Crystal  Symmetry  Case  experiment  Functional  Remark  Calculated direct band gap [eV]
CaMg2N2  P-3m1, trigonal  -0.8% (0001) biaxial strain  unstrained CaMg2N2 (trigonal P-3m1): band gap = 3.2 eV (powder, 300 K, diffuse reflectance)  HSE06  -  3.356
rock-salt ClTl  Fm-3m, cubic  -  ClTl (CsCl structure, Pm-3m): smallest direct gap = 3.41 eV (4.2 K, X6+ to X6-)  r2SCAN+SOC  -  2.361
BaBr2  Fm-3m  on the lattice of BaCl2  -  PBE  -  4.755
GeMgN2  R-3m, rhombohedral  -  GeMgN2 (Pna21): band gap = 4.28 eV (film, optical transmittance)  HSE06@PBE  -  4.111
B1 SSr  -  -  smallest direct gap = 4.83 eV (NaCl type, single crystal, 2 K, direct gap at X point)  TPSS  -  3.052
AlAs3BGa  P3m1, trigonal  +1% (11-20) biaxial strain  -  WC  doubtful: the gap is so narrow that the bands may be crossed or inverted  0.101
O3ScY  P3m1, trigonal  (11-20) surface, 5.3 Å thick film  -  PBE  -  2.901
AlBN2  P-4m2, tetragonal  -  -  MS2  -  3.471
NaLaZr2O6  Pmma  -  -  HSE06@PBE  -  5.583
rock-salt MgO  -  +2.4% (001) biaxial strain  unstrained MgO (rock-salt, Fm-3m): band gap = 7.8 eV (approximate)  PBEsol  -  4.284
fergusonite LaNbO4  C2/c, monoclinic  -  band gap = 4.35 eV (monoclinic fergusonite, powder, UV-vis diffuse reflectance)  PBE  -  3.767
ordered Sc0.5Ga0.5N  P3m1, trigonal  -3% (0001) biaxial strain  -  RPBE  -  2.412
rutile SnO2  P42/mnm  -0.8% biaxial strain in the (001) plane  SnO2 (P42/mnm): band gap = 3.5 eV (n-type electrode)  PBEsol  -  0.908
MgTe  F-43m  -  band gap = 3.5 eV (quoted in the Experimental column of Table 1)  HSE06  -  3.251
cubic double perovskite Ba2O6WZn  -  -  -  GLLB-SC  -  5.227
fluorite CdF2  Fm-3m  at 2.5 GPa  CdF2 (Fm-3m) at ambient pressure: smallest direct gap = 8.7 eV  HSE06@PBE  -  5.677
ScInGaN3  P3m1  +2.25% biaxial strain in the (0001) plane, other dimensions held  -  HSE06  -  2.685
GaN3Sc2  I4/mmm, tetragonal  at the lattice parameters of Sc2AlN3  -  LAK  -  1.067
AlAs2B  P-4m2, tetragonal  +1% (001) biaxial strain  -  PBE+D3(BJ)  -  0.783
gamma-CuI  -  -  band gap = 3.0 eV (approximate)  HSE03  -  2.426
TiO2  Fm-3m  on the lattice of HfO2  unstrained TiO2 (anatase, I41/amd): smallest direct gap = 3.5 eV  PBE  -  1.536
SnGeTe2  Cm  -  -  GW (G0W0 from PBE)  doubtful: the step to a band edge, which was taken from another method's bands, may not hold here  0.356
RuSe2  Pnnm, orthorhombic  at the lattice parameters of FeSe2  -  PBE  -  1.198
ordered In0.5Ga0.5P  P3m1, trigonal  uniaxial [0001] strain of +1.2%  unstrained In0.5Ga0.5P (alloy, F-43m): band gap = 1.9 eV (295 K)  GW (G0W0 from PBE)  -  1.350